formula & space group & system & method & remark & mean atomic volume [Å3/atom] & observed \\
\hline
Zn$_{x}$Pt$_{1-x}$O (x = 0.625) & P6$_{3}$mc, #186 & configurationally random alloy & DFT-r2SCAN & The cell didn't keep the structure that is given, since its atoms moved up to 1.5 Å from their sites, the atoms of one kind of site moved 0.52 Å together and it was strained by 6%, so its values are those of a distorted form & 12 & - \\
HfNb3V8 & P3m1 & - & DFT-r2SCAN & - & 15 & - \\
WMo$_{2}$ intermetallic & Fmmm, #69 & - & DFT-r2SCAN & - & 16 & - \\
B2PSb & R3m & +1% uniaxial strain along [11-20] & optB88-vdW & - & 15 & - \\
cobalt copper hydride Co$_{3}$Cu$_{2}$H$_{3}$ & I4/mmm, #139 & - & DFT-r2SCAN & - & 8 & - \\
Zn2Si2Bi3Sb & C2 & - & DFT (LDA) & - & 29 & - \\
BaLaAuTe$_{2}$S & Cmcm, #63 & - & r²SCAN+rVV10 & - & 30 & - \\
cesium lithium protactinium telluride CsLiPaTe$_{3}$ & P2$_{1}$/m, #11 & - & r²SCAN+rVV10 & - & 38 & - \\
Al$_{3}$AsS$_{3}$ & P6$_{3}$mc, #186 & - & r²SCAN+rVV10 & - & 22 & - \\
Sn$_{3}$PO$_{4}$F$_{3}$ & R3, #146 & - & DFT (LDA) & - & 15 & volume = 17.34 Å³/atom (diffraction) \\
Ti$_{2}$O(PO$_{4}$)$_{2}$·2H$_{2}$O & P-1, #2 & - & DFT-r2SCAN & - & 11 & volume = 10.96 Å³/atom (diffraction) \\
Sn$_{5}$Si$_{2}$C & Cmm2, #35 & - & DFT-PBEsol & - & 25 & - \\
hafnium palladium nickel germanide HfPdNi$_{2}$Ge$_{2}$ & P4mm, #99 & - & DFT (LDA) & - & 14 & - \\
zircon (ZrSiO$_{4}$) & - & - & rigid-ion Morse (force field) & - & 11 & volume = 10.97 Å³/atom (diffraction) \\
Ba$_{4}$Zn$_{3}$Fe$_{2}$Si$_{3}$O$_{16}$ & P1, #1 & - & DFT-r2SCAN & - & 15 & - \\
Pb$_{5}$Se$_{5}$O & C2/m, #12 & - & MACE-MPA-0 (machine-learned potential) & - & 29 & - \\
Cs3CuAgI & Pmma & 2 + 2 superlattice & DFT-r2SCAN & - & 45 & - \\
Bi$_{3}$Mn$_{2}$SbSeS$_{7}$ & Cm, #8 & - & r²SCAN+rVV10 & - & 24 & - \\
MoFeGa intermetallic & Imm2, #44 & ↑↑↓ spin order & DFT-r2SCAN & doubtful: it relaxed to a cell whose proportions differ from the given one's by over 8% & 14 & - \\
K$_{2}$SiO$_{2}$S & P-1, #2 & - & DFT-r2SCAN & - & 20 & - \\
Na2TlInBr4 & P2/m & - & MACE-MPA-0 (machine-learned potential) & - & 33 & - \\
Mn$_{5}$Pt$_{4}$Au intermetallic & P4/mmm, #123 & ferromagnetically ordered & DFT-PBEsol & - & 15 & - \\
Mg$_{3}$NiAu$_{4}$ intermetallic & P4/mmm, #123 & - & DFT-r2SCAN & - & 16 & - \\
Ta$_{3}$VAu$_{2}$ intermetallic & P1, #1 & - & DFT-PBEsol & - & 17 & - \\
GaAl2BN4 & I-4 & -2% biaxial strain in the (001) plane & DFT-r2SCAN & - & 9 & - \\
ZrZnGa$_{6}$ intermetallic & Cmmm, #65 & - & DFT-r2SCAN & - & 17 & - \\
lanthanum lutetium niobium oxide LaLu$_{2}$NbO$_{7}$ & Cmcm, #63 & - & DFT-PBEsol & - & 13 & - \\
La$_{4}$ThSbTe$_{4}$ & I4/m, #87 & - & r²SCAN+rVV10 & - & 33 & - \\
Sr2Pd4As3 & I-4m2 & +1% biaxial strain in the (001) plane & DFT-PBEsol & - & 21 & - \\
Sr$_{8}$Sb$_{4}$OF$_{2}$ & I4/mmm, #139 & - & r²SCAN+rVV10 & - & 32 & - \\
BaMgTe2 & I-42d & - & HSE06+D3 & - & 34 & - \\
Sc$_{2}$Pt$_{3}$Sn intermetallic & P-3m1, #164 & - & DFT-r2SCAN & - & 18 & - \\